DFT results

Crystal; Space group; System; Method; Calculated electronic band gap [eV]; measured
Al2Nb2C3; C2/m, monoclinic; -; DFT-PBEsol; 0.00; -
Ta6ReAu; Pm-3, cubic; -; r²SCAN+rVV10; 0.00; -
CuCd2BS4; I-4, tetragonal; -; DFT-r2SCAN; 1.37; -
Zn11Sn3Ge4Sb2Te10; I-4m2, tetragonal; -; DFT-PBEsol; 0.00; -
Mn2VSe6; C2/m, monoclinic; -; DFT-HSE06; 0.00; -
Ca8Bi5Sb; I-4, tetragonal; -; DFT-HSE06; 0.00; -
bismuth oxide fluoride; R-3m, rhombohedral; -; DFT-HSE06; 4.27; BiOF (P4/nmm): band gap 3.4 eV
AgZnGaSe3; Cm, monoclinic; -; DFT-r2SCAN; 0.54; -
Ba5In4Te4S7; Imm2; -; r²SCAN+rVV10; 1.66; band gap 2.13 eV (optical absorption edge)
hafnium orthosilicate; I41/amd, tetragonal; +1.5% shear strain between [110] and [001]; DFT-PBEsol; 5.36; unstrained HfSiO4 (amorphous): band gap 6.0 eV
NaY2OsO6; P21/c; -; DFT-r2SCAN; 1.50; -
calcium manganate; Cmcm, orthorhombic; -; r²SCAN+U; 1.49; CaMnO3 (Pnma): optical gap 1.55 eV (at room temperature, from the onset of optical conductivity)